Formula & Space group & Case & measured & Functional & Result \\
\hline
tetragonal AgAl₃ & I4/mmm & - & - & PET-OMAD-S (machine-learned potential) & VRH shear modulus G 26.19 GPa; Hill-averaged Young's modulus 71.19 GPa; second-order elastic constant C11 121.2 GPa; second-order elastic constant C12 69.23 GPa; second-order elastic constant C13 59.30 GPa; second-order elastic constant C33 139.1 GPa \\
trigonal BaMg₂Bi₂ & P3̄m1 & - & - & PET-OMAD-S (machine-learned potential) & VRH shear modulus G 19.88 GPa; Hill-averaged Young's modulus 49.40 GPa; second-order elastic constant C11 58.56 GPa; second-order elastic constant C12 17.90 GPa; second-order elastic constant C13 20.10 GPa; second-order elastic constant C33 54.23 GPa \\
cubic NaI & Fm3̄m & at 2 GPa & NaI (Fm-3m) at ambient pressure: Young's modulus = 22 GPa, C11 = 30.3 GPa (295 K), C12 = 9.12 GPa (single crystal, 300 K), Poisson's ratio = 0.28; NaI (NaCl type, Fm-3m) at ambient pressure: C44 = 7.26 GPa (single crystal); NaI (cubic, Fm-3m) at ambient pressure: shear modulus = 8.5 GPa (polycrystal, 293 K) & PET-OMAD-S (machine-learned potential) & VRH shear modulus G 11.65 GPa; Hill-averaged Young's modulus 30.30 GPa; second-order elastic constant C11 56.22 GPa; second-order elastic constant C12 9.95 GPa; second-order elastic constant C44 7.07 GPa; isotropic Poisson ratio (VRH) 0.301 \\
orthorhombic SiS2 & Ibam & +1.2% biaxial strain in the (100) plane & - & PBE+D3(BJ) & VRH shear modulus G 7.63 GPa; Hill-averaged Young's modulus 19.78 GPa; strain energy 1.294 meV per atom; average in-plane stress (σ_xx + σ_yy)/2 (tensile > 0) 0.864 GPa; isotropic Poisson ratio (VRH) 0.296 \\
tetragonal InBN₂ & P4̄m2 & -0.5% isotropic strain within the (001) plane & - & PBEsol & VRH shear modulus G 115.3 GPa; Hill-averaged Young's modulus 295.6 GPa; second-order elastic constant C11 413.0 GPa; second-order elastic constant C12 74.47 GPa; second-order elastic constant C13 157.3 GPa \\
trigonal ZrWSi & P3m1 & - & - & PET-OMat-S (machine-learned potential) & VRH shear modulus G 44.58 GPa; Hill-averaged Young's modulus 121.1 GPa; second-order elastic constant C11 195.7 GPa; second-order elastic constant C12 88.51 GPa; second-order elastic constant C13 125.1 GPa; second-order elastic constant C33 240.3 GPa \\
tetragonal LuAlN₂ & P4/mmm & - & - & PBE & VRH shear modulus G 155.3 GPa; Hill-averaged Young's modulus 367.3 GPa; second-order elastic constant C11 412.5 GPa; second-order elastic constant C12 58.23 GPa; second-order elastic constant C13 105.6 GPa \\
rhombohedral MgGeN₂ & R3̄m & - & - & PET-OMAD-S (machine-learned potential) & VRH shear modulus G 152.6 GPa; Hill-averaged Young's modulus 362.2 GPa; second-order elastic constant C11 459.5 GPa; second-order elastic constant C12 116.9 GPa; second-order elastic constant C13 35.58 GPa; second-order elastic constant C33 446.8 GPa \\
rock-salt SrSe & Fm3̄m & - & - & PBEsol & VRH shear modulus G 29.21 GPa; Hill-averaged Young's modulus 72.18 GPa; second-order elastic constant C11 106.9 GPa; second-order elastic constant C12 14.70 GPa; second-order elastic constant C44 21.34 GPa; maximum zone-centre vibrational frequency of the computational cell 149.1 cm^-1 \\
monoclinic IrCoSi₂ & P2₁ & - & - & PET-OMat-S (machine-learned potential) & VRH shear modulus G 80.13 GPa; Hill-averaged Young's modulus 215.7 GPa; isotropic Poisson ratio (VRH) 0.346; polycrystalline longitudinal sound velocity 5.734 km s⁻¹; aggregate shear-wave velocity V_S 2.781 km s⁻¹; θ_D from the mean sound velocity 402.9 K \\
tetragonal CdZn₂O₃ & I4̄m2 & - & - & PET-OMAD-S (machine-learned potential) & VRH shear modulus G 28.66 GPa; Hill-averaged Young's modulus 80.03 GPa; second-order elastic constant C11 181.8 GPa; second-order elastic constant C12 82.41 GPa; second-order elastic constant C13 119.4 GPa; second-order elastic constant C33 152.7 GPa \\
tetragonal ordered Zr₀.₅Hf₀.₅C & P4/mmm & - & - & PET-OMat-S (machine-learned potential) & VRH shear modulus G 161.1 GPa; Hill-averaged Young's modulus 391.4 GPa; second-order elastic constant C11 437.5 GPa; second-order elastic constant C12 140.7 GPa; second-order elastic constant C13 107.8 GPa; second-order elastic constant C33 471.8 GPa \\
antifluorite K₂Se & Fm3̄m & - & - & LDA & VRH shear modulus G 9.34 GPa; Hill-averaged Young's modulus 24.43 GPa; second-order elastic constant C11 34.73 GPa; second-order elastic constant C12 14.36 GPa; second-order elastic constant C44 8.82 GPa \\
Ag3SBr & R3 & - & - & PBEsol & VRH shear modulus G 13.46 GPa; Hill-averaged Young's modulus 37.49 GPa; second-order elastic constant C11 85.91 GPa; second-order elastic constant C12 57.86 GPa; second-order elastic constant C13 43.76 GPa \\
cubic ZnTe & F4̄3m & - & shear modulus = 23.4 GPa, Young's modulus = 61.1 GPa, C11 = 71.3 GPa (cubic), C12 = 40.78 GPa (cubic, single crystal, 298 K, constant E), C44 = 31.1 GPa (cubic, single crystal, 298 K) & PET-OMAD-S (machine-learned potential) & VRH shear modulus G 23.59 GPa; Hill-averaged Young's modulus 61.02 GPa; second-order elastic constant C11 69.13 GPa; second-order elastic constant C12 39.12 GPa; second-order elastic constant C44 31.96 GPa; maximum zone-centre vibrational frequency of the computational cell 184.1 cm^-1 \\
rhombohedral ordered Cd₀.₅Mg₀.₅Se & R3m & - & - & PBEsol & VRH shear modulus G 15.10 GPa; Hill-averaged Young's modulus 41.16 GPa; second-order elastic constant C11 75.75 GPa; second-order elastic constant C12 40.37 GPa; second-order elastic constant C13 34.82 GPa \\
B2PSb & R3m & +1.5% uniaxial strain along [0001] & - & PBEsol & VRH shear modulus G 107.8 GPa; Hill-averaged Young's modulus 250.1 GPa; second-order elastic constant C11 278.3 GPa; second-order elastic constant C12 52.69 GPa; second-order elastic constant C13 35.16 GPa \\
trigonal BeZnSeTe & P3m1 & - & - & PET-OMat-S+D3(BJ) (machine-learned potential) & VRH shear modulus G 31.82 GPa; Hill-averaged Young's modulus 81.52 GPa; second-order elastic constant C11 108.2 GPa; second-order elastic constant C12 43.40 GPa; second-order elastic constant C13 29.82 GPa; second-order elastic constant C33 136.9 GPa \\
zinc-blende BeSe & - & at 4 GPa & - & PET-OMAD-S (machine-learned potential) & VRH shear modulus G 54.33 GPa; Hill-averaged Young's modulus 136.1 GPa; second-order elastic constant C11 141.3 GPa; second-order elastic constant C12 66.72 GPa; second-order elastic constant C44 69.94 GPa; isotropic Poisson ratio (VRH) 0.252 \\
rhombohedral CsNbF₆ & R3̄ & - & - & PBEsol & VRH shear modulus G 6.80 GPa; Hill-averaged Young's modulus 16.66 GPa; second-order elastic constant C11 23.13 GPa; second-order elastic constant C12 3.57 GPa; second-order elastic constant C13 2.91 GPa \\
trigonal MgCdZnTe₃ & P3m1 & - & - & PET-OMAD-S (machine-learned potential) & VRH shear modulus G 14.65 GPa; Hill-averaged Young's modulus 39.15 GPa; second-order elastic constant C11 62.96 GPa; second-order elastic constant C12 30.26 GPa; second-order elastic constant C13 25.76 GPa; second-order elastic constant C33 69.59 GPa \\
monoclinic ZrO₂ & P2₁/c & at 12 GPa & ZrO2 (monoclinic, P21/c) at ambient pressure: shear modulus = 97 GPa (polycrystal, extrapolated to zero porosity), Young's modulus = 245 GPa, Poisson's ratio = 0.3 (ceramic); ZrO2 (phase not stated) at ambient pressure: longitudinal speed of sound = 7020 m/s (ceramic, sample density 5.70 g/cm3), transverse speed of sound = 3660 m/s (ceramic, sample density 5.70 g/cm3) & PET-OMAD-S (machine-learned potential) & VRH shear modulus G 98.14 GPa; Hill-averaged Young's modulus 249.2 GPa; isotropic Poisson ratio (VRH) 0.269; polycrystalline longitudinal sound velocity 6.972 km s⁻¹; aggregate shear-wave velocity V_S 3.917 km s⁻¹; θ_D from the mean sound velocity 589.6 K \\
antifluorite Rb₂Se & - & at 0.5 GPa & - & PBEsol & VRH shear modulus G 7.07 GPa; Hill-averaged Young's modulus 18.72 GPa; second-order elastic constant C11 28.81 GPa; second-order elastic constant C12 12.10 GPa; second-order elastic constant C44 6.32 GPa \\
rhombohedral CaTiO₃ & R3̄ & - & CaTiO3 (Pnma): shear modulus = 106 GPa (ultrasonic interferometry) & PET-OMAD-S (machine-learned potential) & VRH shear modulus G 61.84 GPa; Hill-averaged Young's modulus 162.0 GPa; second-order elastic constant C11 264.9 GPa; second-order elastic constant C12 130.3 GPa; second-order elastic constant C13 80.31 GPa; second-order elastic constant C33 197.9 GPa \\